Crystal; Space group; Case; Functional; Remark; ω_max(Γ) [cm^-1]; lab value
cubic antiperovskite Sr3PbO; -; -1% (110) biaxial strain; GGA-PBEsol; without LO-TO splitting; 255; -
BaCu2; P6/mmm; -; HSE; without LO-TO splitting; 134; -
BiTa3O9; P21/m; -; r²SCAN; "has imaginary modes; without LO-TO splitting"; 961; -
In2Au4PBi; I4/mmm; -; PET-OMat-S (machine-learned potential); without LO-TO splitting; 259; -
Nb-Co compound NbCo5; Cmmm; using the NbIr5 cell parameters; GGA-PBEsol; without LO-TO splitting; 161; -
CuGa2AsS2; I-4m2; -1% strain applied along the [100] axis; GGA-PBEsol; without LO-TO splitting; 347; -
K2BiOF5; I4mm; -; r²SCAN; without LO-TO splitting; 686; -
magnesium cadmium zinc oxide (MgCd2Zn2O5); R3m; +1% (10-10) biaxial strain; r²SCAN; without LO-TO splitting; 621; -
Y6C3Se2S; C2/m; +0.5% (001) biaxial strain; PET-MAD-S 1.6 (machine-learned potential); without LO-TO splitting; 459; -
LiZrNO; Pmmn; -; SevenNet-l3i5 (machine-learned potential); without LO-TO splitting; 563; -
cadmium phosphide (CdP2); P63/mmc; -; MACE-MPA-0 (machine-learned potential); "doubtful: it relaxed to a cell whose proportions differ from the given one's by over 8%; without LO-TO splitting"; 441; CdP2 (P43212): highest zone-centre phonon = 465.7 cm⁻¹ (single crystal, infrared reflectance)
barium lead chloride (Ba4PbCl10); R-3m; -; r²SCAN+rVV10; without LO-TO splitting; 202; -